Calculated properties

| Compound | Symmetry | experimental value | Method | Volume [Å³ per atom] |
|---|---|---|---|---|
| Li4TaAs3 | Ibca | - | r2SCAN | 20.3 |
| rock-salt LaTe | - | volume 32.91 Å³/atom (diffraction) | PBE | 34.1 |
| cubic HfCu2In | Fm-3m | - | LDA | 15.2 |
| orthorhombic WMoIrPt | Pmm2 | - | r2SCAN | 15.0 |